Calculated properties

α-Y2Si2O7 [P-1] was studied in r2SCAN, quasi-harmonic to first order, at constant pressure, with the electrons' part, if any, where its constant-pressure heat capacity C_p at 300 K computed with the r2SCAN functional equals 188 J/(mol K).

PuFeAl2 [No. 63] was studied in r2SCAN, quasi-harmonic to first order, at constant pressure, with the electrons' part, if any, where its constant-pressure heat capacity C_p at 300 K computed with the r2SCAN functional equals 95.2 J/(mol K).

Within r2SCAN, quasi-harmonic to first order, at constant pressure, with the electrons' part, if any, CsCl-type nickel monoaluminide (NiAl) is found to have a constant-pressure heat capacity C_p at 300 K computed with the r2SCAN functional of 45.8 J/(mol K). As measured, NiAl (Pm-3m) has a heat capacity of 10.984 cal/(mol K) (298 K).

Within r2SCAN+rVV10, quasi-harmonic to first order, at constant pressure, with the electrons' part, if any, K3Na3Bi2 [No. 164] is found to have a constant-pressure heat capacity C_p at 300 K computed with the r2SCAN functional of 201.6 J/(mol K).

rhodium germanide (RhGe) [No. 62] was studied in r2SCAN, quasi-harmonic to first order, at constant pressure, with the electrons' part, if any, where its constant-pressure heat capacity C_p at 300 K computed with the r2SCAN functional equals 48.6 J/(mol K).

Within r2SCAN+rVV10, quasi-harmonic to first order, at constant pressure, with the electrons' part, if any, Th3P4-type La3Se4 is found to have a constant-pressure heat capacity C_p at 300 K computed with the r2SCAN functional of 178.5 J/(mol K).

Within r2SCAN, quasi-harmonic to first order, at constant pressure, with the electrons' part, if any, Nb4N5 [No. 87] is found to have a constant-pressure heat capacity C_p at 300 K computed with the r2SCAN functional of 171.9 J/(mol K).

Within r2SCAN, quasi-harmonic to first order, at constant pressure, with the electrons' part, if any, Sm3Au3Bi4 [I-43d] is found to have a constant-pressure heat capacity C_p at 300 K computed with the r2SCAN functional of 252 J/(mol K).

Within r2SCAN+rVV10, quasi-harmonic to first order, at constant pressure, with the electrons' part, if any, NiSeS [No. 74] is found to have a constant-pressure heat capacity C_p at 300 K computed with the r2SCAN functional of 68.4 J/(mol K).

Within r2SCAN, quasi-harmonic to first order, at constant pressure, with the electrons' part, if any, B2 TiRu is found to have a constant-pressure heat capacity C_p at 300 K computed with the r2SCAN functional of 46.2 J/(mol K).

Ag6Zn2Si [No. 44] was studied in r2SCAN, quasi-harmonic to first order, at constant pressure, with the electrons' part, if any, where its constant-pressure heat capacity C_p at 300 K computed with the r2SCAN functional equals 229.5 J/(mol K).

AlTiSbO6 [No. 102] was studied in r2SCAN, quasi-harmonic to first order, at constant pressure, with the electrons' part, if any, where its constant-pressure heat capacity C_p at 300 K computed with the r2SCAN functional equals 158.4 J/(mol K).

Ta4Mo3Rh [No. 47] was studied in r2SCAN, quasi-harmonic to first order, at constant pressure, with the electrons' part, if any, where its constant-pressure heat capacity C_p at 300 K computed with the r2SCAN functional equals 192.8 J/(mol K).

calcium magnesium orthosilicate olivine (CaMgSiO4) was studied in r2SCAN, quasi-harmonic to first order, at constant pressure, with the electrons' part, if any, where its constant-pressure heat capacity C_p at 300 K computed with the r2SCAN functional equals 123.2 J/(mol K). Experimentally, CaMgSiO4 (Pnma) has a heat capacity of 29.4 cal/(mol K) (298 K).

Ba5Bi3 [P63/mcm] was studied in r2SCAN+rVV10, quasi-harmonic to first order, at constant pressure, with the electrons' part, if any, where its constant-pressure heat capacity C_p at 300 K computed with the r2SCAN functional equals 203.2 J/(mol K).

MgBe3TiB3P3O18 [No. 188] was studied in r2SCAN, quasi-harmonic to first order, at constant pressure, with the electrons' part, if any, where its constant-pressure heat capacity C_p at 300 K computed with the r2SCAN functional equals 415 J/(mol K).

Within r2SCAN, quasi-harmonic to first order, at constant pressure, with the electrons' part, if any, BeW6O12 [R3] is found to have a constant-pressure heat capacity C_p at 300 K computed with the r2SCAN functional of 342 J/(mol K).

ScTi3N4 [No. 65] was studied in r2SCAN, quasi-harmonic to first order, at constant pressure, with the electrons' part, if any, where its constant-pressure heat capacity C_p at 300 K computed with the r2SCAN functional equals 152.0 J/(mol K).

Tm6Cu16Al7 [No. 225] was studied in r2SCAN, quasi-harmonic to first order, at constant pressure, with the electrons' part, if any, where its constant-pressure heat capacity C_p at 300 K computed with the r2SCAN functional equals 702 J/(mol K).

Within r2SCAN, quasi-harmonic to first order, at constant pressure, with the electrons' part, if any, Al2SbP [I-42d] is found to have a constant-pressure heat capacity C_p at 300 K computed with the r2SCAN functional of 87.2 J/(mol K).

Within r2SCAN, quasi-harmonic to first order, at constant pressure, with the electrons' part, if any, Rh4InAs3 [No. 44] is found to have a constant-pressure heat capacity C_p at 300 K computed with the r2SCAN functional of 193.6 J/(mol K).

Within r2SCAN+rVV10, quasi-harmonic to first order, at constant pressure, with the electrons' part, if any, Cu2SiSe2S [No. 36] is found to have a constant-pressure heat capacity C_p at 300 K computed with the r2SCAN functional of 137.4 J/(mol K).

FeSi-type ruthenium monosilicide (RuSi) was studied in r2SCAN, quasi-harmonic to first order, at constant pressure, with the electrons' part, if any, where its constant-pressure heat capacity C_p at 300 K computed with the r2SCAN functional equals 43.2 J/(mol K).

CaPt3O6 [Immm] was studied in r2SCAN, quasi-harmonic to first order, at constant pressure, with the electrons' part, if any, where its constant-pressure heat capacity C_p at 300 K computed with the r2SCAN functional equals 195 J/(mol K).

Within r2SCAN, quasi-harmonic to first order, at constant pressure, with the electrons' part, if any, magnesium zirconate (MgZrO3) [No. 161] is found to have a constant-pressure heat capacity C_p at 300 K computed with the r2SCAN functional of 96.5 J/(mol K).

Within r2SCAN, quasi-harmonic to first order, at constant pressure, with the electrons' part, if any, LaAgO2 [P63/mmc] is found to have a constant-pressure heat capacity C_p at 300 K computed with the r2SCAN functional of 86.4 J/(mol K).

calcite-type titanium borate (TiBO3) was studied in r2SCAN, quasi-harmonic to first order, at constant pressure, with the electrons' part, if any, where its constant-pressure heat capacity C_p at 300 K computed with the r2SCAN functional equals 79.0 J/(mol K).

CaB2C14 [Fmm2] was studied in r2SCAN, quasi-harmonic to first order, at constant pressure, with the electrons' part, if any, where its constant-pressure heat capacity C_p at 300 K computed with the r2SCAN functional equals 167 J/(mol K).

Within r2SCAN, quasi-harmonic to first order, at constant pressure, with the electrons' part, if any, monoclinic aluminum niobate (AlNbO4) is found to have a constant-pressure heat capacity C_p at 300 K computed with the r2SCAN functional of 105.6 J/(mol K). When it is measured, the heat capacity is 98.88 J/(mol K) (polycrystal, 273 K, DSC).

lanthanum borogermanate stillwellite (LaGeBO5) [No. 144] was studied in r2SCAN, quasi-harmonic to first order, at constant pressure, with the electrons' part, if any, where its constant-pressure heat capacity C_p at 300 K computed with the r2SCAN functional equals 133.6 J/(mol K).

Within r2SCAN, quasi-harmonic to first order, at constant pressure, with the electrons' part, if any, SrBeSi [No. 194] is found to have a constant-pressure heat capacity C_p at 300 K computed with the r2SCAN functional of 66.0 J/(mol K).

Cu13Cd2Sn3 [No. 119] was studied in r2SCAN, quasi-harmonic to first order, at constant pressure, with the electrons' part, if any, where its constant-pressure heat capacity C_p at 300 K computed with the r2SCAN functional equals 455 J/(mol K).